First-principles data

- CoAs2 (Pnnm, no. 58): a Pourbaix diagram (r²SCAN, with tabulated energies of ions and oxides) largest share of its atoms other than O and H that dissolve or leave as gas at pH 0 from −0.2 to 0.2 V 100 %, volume of the solids with oxygen that it turns into where it is least stable at pH 0 from −0.2 to 0.2 V, over its own 0.00, largest driving force to decompose in water at pH 0 from −0.2 to 0.2 V 0.47 eV per atom